Calculated properties

| Crystal | Space group | System | Method | Remark | Result | measured |
|---|---|---|---|---|---|---|
| K<sub>2</sub>Zr(BO<sub>3</sub>)<sub>2</sub> | R-3m | missing K atom | DD-RSH-CAM | further charges may be stable | (0/1-) thermodynamic transition level above the valence band edge 1.64 eV; (0/1-) thermodynamic transition level below the conduction band edge 5.96 eV | - |
| trirutile zinc tantalate | - | - | PBE0 | - | ΔH<sub>f</sub> -2.66 eV per atom | - |
| melt-quenched amorphous Ti<sub>0.3</sub>Si<sub>0.24</sub>Zr<sub>0.24</sub>Ge<sub>0.22</sub>O<sub>2</sub> | - | - | DFT (r2SCAN) | a learned potential made the glass | ε<sub>s</sub> 12.766 | - |
| Ca<sub>3</sub>Al<sub>2</sub>P<sub>4</sub> | C2/c | O substituting for P, 8f site at (0.16, 0.09, 0.94) | r2SCAN with HSE06 band edges | further charges may be stable | (1+/1-) thermodynamic transition level above the valence band edge 1.74 eV; (1+/1-) thermodynamic transition level below the conduction band edge 0.19 eV | - |
| Ti<sub>2</sub>CoZn | P4/mmm | - | DFT (r2SCAN) | - | ΔH<sub>f</sub> -0.30 eV per atom | - |
| Sc<sub>2</sub>Ir<sub>3</sub>Ge | R-3m | - | DFT (r2SCAN) | - | occupation n_4p per Ge atom 2.9; occupied Ge 4p band center relative to the Fermi level -4.80 eV | - |
| BaAgCrSe3 | P21/m | - | DFT (r2SCAN) | - | electric field gradient V<sub>zz</sub> at Cr -1.31 ×10²¹ V/m²; asymmetry parameter of the electric field gradient at Cr 0.49; Cr quadrupolar coupling constant C<sub>Q</sub> (absolute value) 4.76 MHz; highest nuclear quadrupole resonance frequency of chromium 2.47 MHz | - |
| TiTa<sub>4</sub> | R-3m | - | DFT (r2SCAN) | - | incompressibility 180 GPa | - |
| bismuth telluride | C2/m | - | rev-vdW-DF2 | - | computed bandgap 0.00 eV | Bi2Te3 (R-3m): optical gap 0.2 eV (infrared transmission and reflection) |
| euclase (BeAlSiO<sub>4</sub>(OH)) | - | - | DFT (r2SCAN) | - | electric field gradient V<sub>zz</sub> at Si -0.76 ×10²¹ V/m²; asymmetry parameter of the electric field gradient at Si 0.80 | - |
| La<sub>2</sub>Co<sub>3</sub>RhAs<sub>4</sub> | P-4m2 | - | DFT (r2SCAN) | - | incompressibility 131 GPa | - |
| Sr<sub>2</sub>Pd<sub>2</sub>Ga | C2/c | - | DFT (r2SCAN) | - | Re ε<sub>r</sub> at 633 nm wavelength -6.9; Im(ε) at 633 nm 14 | - |
| LiSbO<sub>2</sub> | P2<sub>1</sub>/c | - | r2SCAN+rVV10 | - | density ρ 4.68 g/cm^3; energy above the lowest-energy combination of other phases 13 meV/atom; cohesive energy (E<sub>coh</sub>) 4.27 eV per atom | - |
| AgGaTe2 | I-42d | - | hybrid DFT (HSE06) | - | computed bandgap 1.18 eV | band gap 1.32 eV (chalcopyrite, 300 K) |
| CuMnAs(100)/Ag<sub>3</sub>PS<sub>4</sub>(010) stack | - | - | r2SCAN+rVV10 | - | shortest film–substrate distance 2.31 angstrom; interfacial dipole shift -0.962 eV | - |
| Tl<sub>2</sub>HgSnSe<sub>4</sub> | I-42m | - | phonons at Γ and the response to a field (r2SCAN+rVV10) | - | static dielectric constant ε<sub>s</sub> (AMSET input) 26.7; effective polar optical phonon energy ħω_po 12 meV | - |
| Ti<sub>2</sub>CrCoRh<sub>2</sub>Al<sub>2</sub> | P-4m2 | - | DFT (r2SCAN) | - | computed VBM-to-CBM gap of the insulating spin channel 0.27 eV | - |
| SiGeC<sub>2</sub> | Ama2 | - | rev-vdW-DF2 | - | atomic volume 14.2 Å3/atom | - |
| Rb<sub>4</sub>TlLa<sub>3</sub>S<sub>8</sub> | R-3m | - | r2SCAN+rVV10 | - | ⟨V<sub>Bader</sub>⟩(Rb) 28.2 Å3; ⟨V<sub>Bader</sub>⟩(Tl) 21.6 Å3; ⟨V<sub>Bader</sub>⟩(La) 21.4 Å3; ⟨V<sub>Bader</sub>⟩(S) 34.3 Å3 | - |
| ZrCuSiAs-type LaMnAsO | P4/nmm | - | DFT (r2SCAN) | - | formation energy relative to the convex hull 0.0 meV/atom; cohesive energy (E<sub>coh</sub>) 5.42 eV per atom; density ρ 6.15 g/cm^3 | - |
| Sc<sub>2</sub>PdAl<sub>3</sub> | R-3m | - | DFT (r2SCAN) | - | Re ε<sub>r</sub> at 633 nm wavelength -6.2; Im(ε) at 633 nm 14 | - |
| MgHgSe<sub>2</sub> | I-42d | ε = +2% along [001], all other strain components zero | TM | - | E(ε) − E(0) 2.034 meV/atom; σ (uniaxial, tension positive) 1.203 GPa | - |
| Nb<sub>2</sub>VGe<sub>2</sub> | P4/mbm | - | DFT (r2SCAN) | - | net magnetization 0.18 Bohr magnetons per atom | - |
| half-Heusler HfCoSb | - | self-trapped hole polaron | DFT (r2SCAN) | no self-trapped carrier was found | polaron stabilization energy 0.00 eV | - |